Formula	Space group	Case	Method	Remark	Result	lab value
Zn-doped (10^15 cm⁻³) CuI alloyed with 20% CuBr and grown at 200 °C with an anion share of 0.92	-	-	HSE (33% exact exchange) defect energies in mass action	-	base-10 logarithm of the hole concentration per cm³ 20.30	-
NaHg$_2$	P6/mmm	-	r2SCAN	-	formation enthalpy -0.3 eV atom⁻¹	formation enthalpy -18.7 kcal/mol (298 K)
perovskite potassium magnesium fluoride	-	-	r2SCAN+D3(BJ)	-	V/N 12 A^3/atom	volume 12.70 Å³/atom (diffraction)
hexagonal barium bromide	P-62m	-	r2SCAN+rVV10	-	theoretical E$_g$ 4.2 eV	-
KAcPo2	P3m1	-	r2SCAN+rVV10	-	formation enthalpy -1.4 eV atom⁻¹	-
Ca3MoO6	P21/c	-	HSE06	-	theoretical E$_g$ 3.8 eV	-
Rb$_2$Zn$_2$TeS$_4$	C2/m	-	r2SCAN+rVV10	-	net magnetic moment μ 0.0 Bohr magnetons per atom	-
Pb$_3$SnTe$_4$	R-3m	-	r2SCAN+rVV10	-	ε(0) 571	Pb0.75Sn0.25Te (alloy): static permittivity 1750 (single crystal, 80 K, p-type, about 1e17 to 1e18 carriers per cm3, magnetoplasma reflection)
BaB$_2$C$_2$	I4/mcm	-	r2SCAN	-	crystal density 4.57 g cm⁻³; crystal binding energy relative to isolated atoms 6.23 eV atom⁻¹; density of states at the Fermi level 0.036 per eV per atom	-
Mg$_4$HfTiO$_8$	C2/m	-	r2SCAN+rVV10	doubtful	average electron effective mass 1.98 m₀	-
SrRu2Si2	I4/mmm	-	r2SCAN	-	theoretical E$_g$ 0.0 eV	-
Ag$_7$F$_5$	P-1	-	HSE06	-	V/N 16 A^3/atom	-
Sm$_3$BiN	Pm-3m	-	the Hubbard-I limit (on PBEsol, with multiplets scaled to measurement)	-	valence of the f ion in the Hubbard-I limit 3; Hubbard-I excitation energy for fⁿ → fⁿ⁺¹ + valence-band hole 0.6 eV	-
NdPtCuGe$_2$	P4/nmm	-	PBE	-	V/N 19 A^3/atom	-
tantalum dioxyfluoride	Pmma	-	r2SCAN+rVV10	-	crystal density 6.48 g cm⁻³; crystal binding energy relative to isolated atoms 6.99 eV atom⁻¹	-
InGa$_3$Se$_4$	R3m	start: r²SCAN	GW (G0W0@r2SCAN)	-	theoretical E$_g$ 1.9 eV	-
KSr2Ta3O10	P4/mmm	-	HSE06	-	theoretical minimum direct band gap 3.99 eV; crystal density 6.49 g cm⁻³; signed distance to the hull of all other phases (positive above) 24 meV per atom	-
HoNi2Ge2	I4/mmm	-	r2SCAN	-	exothermicity of the O$_2$ uptake reaction 9.76 eV per molecule; first-step gravimetric O$_2$ capacity 5.6 %	-
Li$_2$PdH	P3m1	-	r2SCAN	-	V/N 12 A^3/atom	-
2H-MoSeS	P63mc	-	r2SCAN	-	crystal density 5.67 g cm⁻³; signed distance to the hull of all other phases (positive above) 8 meV per atom; crystal binding energy relative to isolated atoms 4.56 eV atom⁻¹	-
Fr$_2$Cu$_3$O$_4$	R-3m	-	r2SCAN	the magnetic order is undecided	net magnetic moment μ 0.3 Bohr magnetons per atom	-
La$_3$Sn	Pm-3m	-	r2SCAN+rVV10	-	signed distance to the hull of all other phases (positive above) -20 meV per atom; density of states at the Fermi level 1.39 per eV per atom	-
Rb2ScF5	P4/mmm	-	r2SCAN	-	centroid of the occupied Rb p-projected density of states -7.03 eV	-
RuWMo$_2$	Fm-3m	-	r2SCAN	-	C$_{44}$ 114.0 GPa; ħω_p (directional average) 7.514 eV; product of resistivity and electron mean free path, averaged over directions 5.005 10⁻¹⁶ Ω m²; Voigt-Reuss-Hill Poisson ratio ν$_{VRH}$ 0.347; speed of sound (longitudinal, polycrystalline) 5.708 km s⁻¹; aggregate shear-wave velocity V$_S$ 2.766 km s⁻¹	-
Na3As-type sodium antimonide	-	(0001) biaxial strain, ε = -1%	LDA	-	average electron effective mass 0.07 m₀	-
VTaNbC$_3$	I4mm	-	SevenNet-l3i5 (machine-learned potential)	-	lowest optical-branch frequency at the BZ center (negative for an imaginary mode) 108.4 1/cm	-
MgTe with 15% ZnTe, doped with 10^16.12 cm⁻³ Cu and 10^16 cm⁻³ Cl, grown at 720 °C with anion share 1	-	-	VASP (PBEsol)	-	log10 of the solid solubility limit in atoms/cm³ 19.47; supersaturation expressed as a chemical potential difference -0.159 eV	-
K2NiMnF6	I4/mmm	-	r2SCAN+U	-	net magnetic moment μ 0.0 Bohr magnetons per atom	-
double perovskite BYNO	-	-	PET-MAD-S 1.6+D3(BJ) (machine-learned potential)	-	lowest optical-branch frequency at the BZ center (negative for an imaginary mode) -88.65 1/cm	-
LiCoSe	Pmma	-	r2SCAN	-	crystal density 5.15 g cm⁻³; crystal binding energy relative to isolated atoms 3.57 eV atom⁻¹; density of states at the Fermi level 0.155 per eV per atom	-
lanthanum tantalum oxynitride	Imma	-	HSE06	-	formation enthalpy -2.0 eV atom⁻¹	-
InAlPAs	P3m1	-	PBEsol	-	V/N 24 A^3/atom	-